Calculated properties

Compound	Space group	Case	Method	Remark	Result	lab value
orthorhombic TaNi₅	Cmmm	(001) in-plane biaxial strain of -2.25%, no out-of-plane cell relaxation	PET-OMat-S (machine-learned potential)	-	lowest zone-center optical phonon frequency (negative if imaginary) 154.7 cm⁻¹	-
β-divanadium pentoxide	-	-	r²SCAN+rVV10	-	calculated Eg (direct) 2.11 eV	V2O5 (Pmmn): smallest direct gap 2.3 eV (powder, diffuse reflectance)
monoclinic Zr₂Pd₄Pt₃	C2/m	-	r2SCAN meta-GGA	-	DOS at the Fermi level (SOC included) 0.57 per eV per atom	-
cubic antiperovskite Ca₃BiN	-	Te_Bi center, growth conditions giving the lowest defect formation energy	r²SCAN with HSE06 band edges	-	E_form (EF at midgap) -0.41 eV	-
orthorhombic V₃In₂Sn₅	Cmce	-	r2SCAN meta-GGA	-	largest local moment 2.25 μ_B; saturation magnetisation μ_0M_s 0.00 T; Fermi-level spin polarization magnitude 0.00 %	-
orthorhombic Lu₄S₃O₄	Amm2	in the unit cell of Y₄S₃O₄	DFT (PBEsol)	-	lowest zone-center optical phonon frequency (negative if imaginary) 64.13 cm⁻¹; average high-frequency dielectric constant 6.701; static refractive index n(0) averaged over directions 2.589	-
monoclinic NaLiSnO₃	C2/m	-	r2SCAN meta-GGA	-	shortest Sn–O bond length 2.07 angstrom; shortest Li–O bond length 2.09 angstrom; shortest Na–O bond length 2.35 angstrom	-
P6₃mc Ru₇B₃(0001) contact to R3̄m NaTmS₂(0001)	-	-	r²SCAN+rVV10 with HSE06 band edges	this method failed a lab check: a barrier's change between two metals on one substrate; 4f levels left out	φBn 0.73 eV; φBp 2.43 eV	-